* CdCu2GeSe2Te2 (Fmm2): PET-OMat-S (machine-learned potential) bulk modulus K 50 GPa
* O6P2Zn (Cc): r²SCAN bulk modulus K 35 GPa
* CoIr2Rh2 (Immm): r²SCAN bulk modulus K 295 GPa
* FH5Rb2Si (I4mm): r²SCAN bulk modulus K 20 GPa
* AlPt2SrZn (I-4m2): MACE-MPA-0 (machine-learned potential) bulk modulus K 85 GPa
* Bi2Pb3Te6 (Fddd): r2SCAN+rVV10 bulk modulus K 37 GPa
* Li6O(PO4)Br (F-43m): r²SCAN bulk modulus K 64 GPa
* Cs(OF2)(PF6) (P-1): r2SCAN+rVV10 bulk modulus K 16 GPa
* AlRu5Zr4 (P4/mmm): r²SCAN bulk modulus K 195 GPa
* Ni2B (Fddd): r²SCAN bulk modulus K 278 GPa [expt.: Ni2B (I4/mcm): bulk modulus 236.8 GPa (powder, high-pressure X-ray diffraction)]
* C15 ZrMo2 (Fd-3m): LAK bulk modulus K 182 GPa [expt.: bulk modulus 200.4 GPa]
* HfN (P63/mmc), starting from the NiAs-type structure: MACE-MPA-0 (machine-learned potential) bulk modulus K 258 GPa [expt.: HfN (rock salt, Fm-3m): bulk modulus 306 GPa (from single-crystal elastic constants)]
* Mn2Nb2O9Zn2 (P-3c1): r2SCAN+U bulk modulus K 149 GPa
* RbVF3 (Pm-3m): r2SCAN+U bulk modulus K 75 GPa
* Ag2AuPt (P4mm): GGA-PBEsol bulk modulus K 165 GPa
* Hf2SnGeO8 (Cmm2): GGA-PBEsol bulk modulus K 213 GPa